{"formula": "RbGeH3", "sg": "Cm", "xc": "r²SCAN+rVV10", "volume [Å³ per atom]": 19.6}
{"formula": "LiHS", "sg": "Fdd2", "xc": "r²SCAN", "volume [Å³ per atom]": 16.2, "observed": "LiHS (Ama2): volume 15.90 Å³/atom (diffraction)"}
{"formula": "lithium bismuth selenide (LiBiSe2)", "sg": "R-3m", "xc": "LDA", "volume [Å³ per atom]": 22.7}
{"formula": "PbFCl-type LaSF", "case": "-1.5% biaxial strain in the (001) plane", "xc": "PBEsol", "volume [Å³ per atom]": 18.1, "observed": "unstrained LaSF (P4/nmm): volume 19.09 Å³/atom (diffraction)"}
{"formula": "Cs2TeI6", "sg": "Fm-3m", "case": "at 2 GPa", "xc": "MACE-MPA-0 (machine-learned potential)", "volume [Å³ per atom]": 42.6}
{"formula": "Ge2N3H", "sg": "Cmc2_1", "xc": "r²SCAN+rVV10", "volume [Å³ per atom]": 11.4}
{"formula": "Ba2CuO2Br", "sg": "R-3m", "xc": "PET-OMAD-S (machine-learned potential)", "volume [Å³ per atom]": 25.5, "observed": "volume 25.94 Å³/atom (diffraction)"}
{"formula": "vanadium molybdenum boride (VMo2B6)", "sg": "R-3m", "xc": "PBE", "volume [Å³ per atom]": 8.5}